Crystal & Symmetry & Case & Method & Result & expt. \\
\hline
zinc-blende InP & F-43m & -1.5% biaxial strain in the (001) plane & PBE0@PBE & calculated band gap 2.00 eV & unstrained InP (sphalerite, F-43m): band gap 1.3 eV \\
CrTaO4 & I41md & - & DFT (r2SCAN) & shear modulus 115 GPa; Young's modulus 296 GPa & CrTaO4 (alloy, P42/mnm): shear modulus 107 GPa, Young's modulus 268 GPa \\